Calculated properties

Calculations on SnZnSbAs (I212121, #24) with r²SCAN+rVV10 yield a convex hull distance ΔE_hull of 27 meV per atom, a cohesive energy of 2.89 eV atom⁻¹, a DOS at the Fermi level of 0.002 per eV per atom, a γ_band of 0.020 mJ/(mol K²), a ρ of 5.66 g/cm³ and a DFT+SOC formation energy of -0.138 eV atom⁻¹. Calculations on Sn2SrSb2 (R-3m, #166) with r²SCAN+rVV10 yield a convex hull distance ΔE_hull of 0.0 meV per atom, a cohesive energy of 3.40 eV atom⁻¹, a DOS at the Fermi level of 0.03 per eV per atom, a γ_band of 0.30 mJ/(mol K²), a ρ of 5.88 g/cm³ and a DFT+SOC formation energy of -0.506 eV atom⁻¹. With r2SCAN, we obtain for Ca2Pd2ZnAl (Ibam) a convex hull distance ΔE_hull of 55 meV per atom, a cohesive energy of 3.55 eV atom⁻¹, a DOS at the Fermi level of 0.51 per eV per atom, a γ_band of 7.14 mJ/(mol K²) and a ρ of 5.04 g/cm³. Calculations on AuAgZr6 (Pm-3, #200) with r2SCAN yield a convex hull distance ΔE_hull of 34 meV per atom, a cohesive energy of 5.24 eV atom⁻¹, a DOS at the Fermi level of 1.13 per eV per atom, a γ_band of 21.36 mJ/(mol K²), a ρ of 8.37 g/cm³ and a DFT+SOC formation energy of -0.206 eV atom⁻¹. Calculations on Hf3CrSe8 (R-3m, #166) with r²SCAN+rVV10 yield a convex hull distance ΔE_hull of 50 meV per atom, a cohesive energy of 5.07 eV atom⁻¹, a DOS at the Fermi level of 0.35 per eV per atom, a γ_band of 9.7 mJ/(mol K²), a ρ of 6.86 g/cm³ and a DFT+SOC formation energy of -1.286 eV atom⁻¹. With r2SCAN, we obtain for MoNi9Ge2 (P4/mmm) a convex hull distance ΔE_hull of 40 meV per atom, a cohesive energy of 4.75 eV atom⁻¹, a DOS at the Fermi level of 0.79 per eV per atom, a γ_band of 22.3 mJ/(mol K²) and a ρ of 9.48 g/cm³. Calculations on RuYB2 (Pnma, #62) with r2SCAN yield a convex hull distance ΔE_hull of 2 meV per atom, a cohesive energy of 6.35 eV atom⁻¹, a DOS at the Fermi level of 0.63 per eV per atom, a γ_band of 5.96 mJ/(mol K²) and a ρ of 7.06 g/cm³. With r²SCAN+rVV10, we obtain for VCuBaTe3 (Cmcm, #63) a convex hull distance ΔE_hull of 54 meV per atom, a cohesive energy of 4.06 eV atom⁻¹, a DOS at the Fermi level of 0.46 per eV per atom, a γ_band of 6.54 mJ/(mol K²), a ρ of 6.38 g/cm³ and a DFT+SOC formation energy of -0.920 eV atom⁻¹. With r2SCAN, we obtain for ordered Hf0.5Zr0.5Nb7 (Cmmm, #65) a convex hull distance ΔE_hull of 41 meV per atom, a cohesive energy of 6.34 eV atom⁻¹, a DOS at the Fermi level of 1.41 per eV per atom, a γ_band of 26.56 mJ/(mol K²), a ρ of 8.79 g/cm³ and a DFT+SOC formation energy of 0.038 eV atom⁻¹. With r2SCAN, we obtain for Al5Fe9La6 (I4/mcm, #140) a convex hull distance ΔE_hull of 35 meV per atom, a cohesive energy of 4.38 eV atom⁻¹, a DOS at the Fermi level of 0.87 per eV per atom, a γ_band of 40.8 mJ/(mol K²) and a ρ of 5.90 g/cm³. Calculations on InPd2Ca6 (Immm, #71) with r2SCAN yield a convex hull distance ΔE_hull of 33 meV per atom, a cohesive energy of 3.07 eV atom⁻¹, a DOS at the Fermi level of 0.59 per eV per atom, a γ_band of 12.60 mJ/(mol K²) and a ρ of 3.56 g/cm³. With r2SCAN, we obtain for Ti3SiN4 (Pm-3m, #221) a convex hull distance ΔE_hull of 467 meV per atom, a cohesive energy of 6.00 eV atom⁻¹, a DOS at the Fermi level of 0.44 per eV per atom, a γ_band of 8.40 mJ/(mol K²) and a ρ of 5.00 g/cm³. Calculations on Ga3ZnSc4 (Pmm2, #25) with r2SCAN yield a convex hull distance ΔE_hull of 44 meV per atom, a cohesive energy of 3.85 eV atom⁻¹, a DOS at the Fermi level of 0.66 per eV per atom, a γ_band of 12.40 mJ/(mol K²) and a ρ of 4.86 g/cm³. With r2SCAN, we obtain for Mg4Ba2Ge3Si (P-4m2, #115) a convex hull distance ΔE_hull of 47 meV per atom, a cohesive energy of 3.19 eV atom⁻¹, a DOS at the Fermi level of 0.24 per eV per atom, a γ_band of 5.8 mJ/(mol K²) and a ρ of 4.17 g/cm³. Calculations on Zn4WNb (F-43m, #216) with r2SCAN yield a convex hull distance ΔE_hull of 49 meV per atom, a cohesive energy of 3.47 eV atom⁻¹, a DOS at the Fermi level of 0.38 per eV per atom, a γ_band of 5.40 mJ/(mol K²), a ρ of 10.56 g/cm³ and a DFT+SOC formation energy of -0.083 eV atom⁻¹. Calculations on PtNi (P2, #3) with r2SCAN yield a convex hull distance ΔE_hull of 68 meV per atom, a cohesive energy of 5.23 eV atom⁻¹, a DOS at the Fermi level of 0.85 per eV per atom, a γ_band of 4.02 mJ/(mol K²), a ρ of 15.86 g/cm³ and a DFT+SOC formation energy of -0.059 eV atom⁻¹. When PtNi (P4/mmm) is measured, the formation enthalpy is -19 kJ/mol (298 K, calorimetry). When Pt0.5Ni0.5 (alloy, disordered fcc, Fm-3m) is measured, the Sommerfeld coefficient is 12.81 mJ/(mol K²) (polycrystal, disordered, low-temperature specific heat). Calculations on Cu7Rh (Fm-3m, #225) with r2SCAN yield a convex hull distance ΔE_hull of 2 meV per atom, a cohesive energy of 4.09 eV atom⁻¹, a DOS at the Fermi level of 0.46 per eV per atom, a γ_band of 8.64 mJ/(mol K²) and a ρ of 9.62 g/cm³. Calculations on Hf3Sc2Si4 (P21/c, #14) with r2SCAN yield a convex hull distance ΔE_hull of 16 meV per atom, a cohesive energy of 5.93 eV atom⁻¹, a DOS at the Fermi level of 0.59 per eV per atom, a γ_band of 12.60 mJ/(mol K²), a ρ of 7.43 g/cm³ and a DFT+SOC formation energy of -0.841 eV atom⁻¹. With r2SCAN, we obtain for Pd2ErGe (Pnma, #62) a convex hull distance ΔE_hull of 0.0 meV per atom, a DOS at the Fermi level of 0.30 per eV per atom, a γ_band of 2.84 mJ/(mol K²) and a ρ of 10.53 g/cm³. Calculations on Ba2Ag3ZnSb4 (P-4m2) with r²SCAN+rVV10 yield a convex hull distance ΔE_hull of 19 meV per atom, a cohesive energy of 3.27 eV atom⁻¹, a DOS at the Fermi level of 0.16 per eV per atom, a γ_band of 3.8 mJ/(mol K²), a ρ of 7.16 g/cm³ and a DFT+SOC formation energy of -0.585 eV atom⁻¹. With r2SCAN, we obtain for TiZr5N6 (C2/m, #12) a convex hull distance ΔE_hull of 44 meV per atom, a cohesive energy of 7.06 eV atom⁻¹, a DOS at the Fermi level of 0.36 per eV per atom, a γ_band of 10.1 mJ/(mol K²) and a ρ of 6.97 g/cm³. Calculations on AlNiHo (P-62m, #189) with r2SCAN yield a convex hull distance ΔE_hull of 7 meV per atom, a DOS at the Fermi level of 0.76 per eV per atom, a γ_band of 5.37 mJ/(mol K²) and a ρ of 7.87 g/cm³. Calculations on BiInRuO6 (P-31c) with r2SCAN yield a convex hull distance ΔE_hull of 81 meV per atom, a cohesive energy of 4.34 eV atom⁻¹, a DOS at the Fermi level of 0.18 per eV per atom, a γ_band of 3.78 mJ/(mol K²), a ρ of 7.48 g/cm³ and a DFT+SOC formation energy of -1.173 eV atom⁻¹. Calculations on CuIrGe4 (I4/mcm, #140) with r2SCAN yield a convex hull distance ΔE_hull of 111 meV per atom, a cohesive energy of 4.45 eV atom⁻¹, a DOS at the Fermi level of 0.14 per eV per atom, a γ_band of 1.98 mJ/(mol K²), a ρ of 9.53 g/cm³ and a DFT+SOC formation energy of -0.018 eV atom⁻¹.